We ran HSE on C₄H₆S₃ [P2₁/c] and found that its calculated band-gap energy is 3.3 eV.
We ran HSE on MgCN2 [Pnma] and found that its calculated band-gap energy is 5.7 eV.
When Bi1 P1 Pb4 S1 [I4mm] (at 1 GPa) is calculated with GGA-PBEsol, the calculated band-gap energy is 0.0 eV.
We ran HSE on Fe2 Ga1 Ni1 [F4̄3m] and found that its calculated band-gap energy is 0.0 eV.
We ran HSE on the Au2 Ba1 Mg1 Zn2 (101̄0) surface [P3̄m1] (15.6 Å film) and found that its calculated band-gap energy is 0.0 eV.
We ran HSE on Ag2 Ga1 In1 O4 [P2/c] (2 + 2 superlattice) and found that its calculated band-gap energy is 1.8 eV.
When orthorhombic perovskite NdScO₃ is calculated with HSE (remark: 4f levels left out), the calculated band-gap energy is 6.2 eV. In experiments on NdScO3 (Pnma), the band gap is 5.52 eV (film, ellipsometry).
When Cd1 S1 [R3̄m] is calculated with HSE06+D3, the calculated band-gap energy is 2.0 eV. In experiments on Cd1 S1 (wurtzite, zincblende), the band gap is 2.42 eV (300 K, direct).
We ran r²SCAN+D3(BJ) on the Al1 Na1 Si1 (100) surface [P4/nmm] (6.2 Å film) and found that its calculated band-gap energy is 0.0 eV. In the lab, bulk Al1 Na1 Si1 (P4/nmm) shows a band gap of 0 eV (a metal, no gap).
We ran G0W0 with spin-orbit coupling on Se3 Y2 [C2/m] and found that its calculated band-gap energy is 2.5 eV.
We ran HSE on the (100) surface of Ba2CuO3 [Immm] (5.6 Å film) and found that its calculated band-gap energy is 0.0 eV.
We ran LAK on Al4 Pd1 Ru3 [Im3̄m] and found that its calculated band-gap energy is 0.0 eV.